Calculated properties

Calculations on Mg2CdTe3 (space group Cc) with DFT-HSE06 yield a computed minimum direct band gap of 2.65 eV.
With HSE06+D3, we obtain for Dy2GeCl2 (space group R-3m) (remark: 4f levels left out) a computed minimum direct band gap of 0.88 eV and a computed E_gap with SO coupling of 0.30 eV.
With DFT-HSE06, we obtain for NiMn2Ti3(PO4)6 (space group R3) a computed minimum direct band gap of 3.59 eV.
With r2SCAN+rVV10, we obtain for Na2NdYSe4 (space group P2/m) (remark: 4f levels left out) a computed minimum direct band gap of 2.11 eV.
With DFT-HSE06, we obtain for Ba3AlN3 (space group C2/m) a computed minimum direct band gap of 2.00 eV, a computed E_gap with SO coupling of 1.78 eV, a crystallographic density D_x of 5.91 g cm⁻³ and a decomposition energy (negative if stable) of 99 meV per atom.
With DFT-HSE06, we obtain for PbIn4Te7 (space group Pmn2_1) a computed minimum direct band gap of 2.20 eV and a computed E_gap with SO coupling of 1.83 eV.
Calculations on Cs3TlTe4 (space group Immm) with DFT-HSE06 yield a computed minimum direct band gap of 0.83 eV, a computed E_gap with SO coupling of 0.56 eV and a computed direct gap E_g,dir with spin-orbit coupling included of 0.68 eV.
With DFT-HSE06, we obtain for MnP2O6 (space group C2/c) a computed minimum direct band gap of 5.58 eV.
Calculations on LiInThBr6 (space group P-31c) with DFT-HSE06 yield a computed minimum direct band gap of 3.78 eV, a computed E_gap with SO coupling of 3.50 eV and a computed direct gap E_g,dir with spin-orbit coupling included of 3.72 eV.
Calculations on Ba5Y8Ni4O21 (space group I4/m) with DFT-HSE06 yield a computed minimum direct band gap of 3.44 eV.
With DFT-r2SCAN, we obtain for CaZn2Sb2 (space group P-3m1) a computed minimum direct band gap of 0.14 eV. In the lab, it shows a band gap of 0.26 eV (polycrystal, thermal gap from the Seebeck maximum).
Calculations on WMoO6 (space group Amm2) with GW (G0W0@r2SCAN) yield a computed minimum direct band gap of 3.10 eV, a Z_VBM of 0.73, a quasiparticle residue at the bottom of the conduction band of 0.78, a computed E_gap with SO coupling of 2.94 eV and a computed direct gap E_g,dir with spin-orbit coupling included of 3.09 eV.
Calculations on LiRaAs (space group P6_3/mmc) with r2SCAN+rVV10 yield a computed minimum direct band gap of 1.11 eV and a computed E_gap with SO coupling of 1.00 eV.